Within r²SCAN, Pd2GeSi (Pmc21) is found to have an average imaginary part of the interband relative permittivity (800–2500 nm) of 25. Within r2SCAN+rVV10 shifted to the HSE06 gap, W2MoTe6 (P-6m2) is found to have a computed absorption onset relative to the band gap of 0.17 eV, an optical absorption edge at 10 μm⁻¹ (direct transitions only) of 1.56 eV, a direct absorption coefficient at 589 nm of 26 per μm and an ideal solar cell efficiency for a 0.5 μm thick absorber with direct absorption only of 29.4 %. ScMnTlBr6 (P-31c, trigonal) was studied in r2SCAN+U+rVV10 shifted to the HSE06 gap, where its RI (long-wavelength limit) equals 1.96, its electronic part of the relative permittivity (εel) equals 3.84, its index of refraction at 589 nm equals 2.03, its Δn(λ → ∞) equals 0.003, its optical birefringence at 589 nm equals 0.005 and its V-number equals 19. Within r2SCAN+rVV10, GaRuMn3Sb5 (Cmmm, orthorhombic) is found to have an atomic volume of 22.0 A^3/atom. MnNiAsO6 (P-31c, trigonal) was studied in HSE, where its computed Eg equals 0.00 eV. Within r2SCAN+rVV10, ordered Cs1.5Na0.5AgBi (Pm, monoclinic) is found to have a mh* (14° from c*) of 3.1 m_e, an effective hole mass parallel to b of 3.4 m_e and a hole mass 14° off the a-axis of 6.1 m_e. MnV3 (R-3m, rhombohedral) was studied in r²SCAN, where its wavelength of the reflectance dip equals 410 nm and its reflectance R(λ_dip) equals 57 %. CoSi (Pnma) was studied in r²SCAN, where its ∂Eg/∂p equals -18.7 meV/GPa, its computed derivative of the band gap with respect to ln V equals 3.52 eV, its computed hydrostatic deformation potential of the lowest direct gap (dE/d ln V) equals 1.19 eV, its volume scaling exponent of the magnetic moment equals 2.75 and its K equals 188 GPa. Measurements on CoSi (P213) find a bulk modulus of 207 GPa. Ru2Mg4LiH13 (P6_3/mmc, hexagonal) was studied in r²SCAN, where its conduction-band effective mass equals 0.85 m_e. Within HSE, the (Sc_Hf + Sc_Hf) complex in o-hafnia (Pca2_1, orthorhombic) is found to have a (2−/0) transition level above the valence band of 1.32 eV and a (2−/0) transition level below the conduction band of 4.76 eV. ZrSnS3 (Pnma) was studied in r2SCAN+rVV10, where its 44 component of the elastic stiffness tensor in Voigt notation equals 16.6 GPa, its 55 component of the elastic stiffness tensor in Voigt notation equals 20.4 GPa and its 66 component of the elastic stiffness tensor in Voigt notation equals 30.6 GPa. Within a learned potential, on a structure that the potential relaxed and DFT didn't, Ta2LaKO7 (Amm2, orthorhombic) is found to have a volume after relaxation with a machine-learning interatomic potential instead of DFT of 15.03 A^3/atom, a MLIP formation energy (MLIP-relaxed structure, no DFT relaxation) of -3.236 eV per atom and a machine-learned force field energy above the hull of competing phases (MLFF-optimised geometry, not optimised by DFT) of 45 meV/atom. CsPbH3F6 (R-3, rhombohedral) was studied in HSE, where its computed minimum direct band gap equals 6.84 eV, its bandgap calculated with spin–orbit coupling (SOC) equals 5.87 eV and its computed spin-orbit-corrected direct band-gap energy equals 5.87 eV. Ca2CrNbO6 (I4/m) was studied in r2SCAN+U and HSE06 (remark: has imaginary modes), where its electronic part of the relative permittivity (εel) equals 4.68, its n equals 2.16, its birefringence Δn equals 0.026, its normal-incidence reflectivity from ε∞ equals 0.135, its electronic contribution to the polarizability equals 15.2 Å³ per formula unit and its highest infrared-active longitudinal optical mode frequency equals 836 1/cm. C14H6CoKN2O8 (I4_1/a, tetragonal) was studied in HSE, where its computed Eg equals 4.56 eV. RhZr6Ge2 (P-62m, hexagonal) was studied in r²SCAN, where its average Bader volume per Zr atom equals 17.4 Å³, its average Bader volume per Rh atom equals 25.5 Å³ and its average Bader volume per Ge atom equals 25.7 Å³.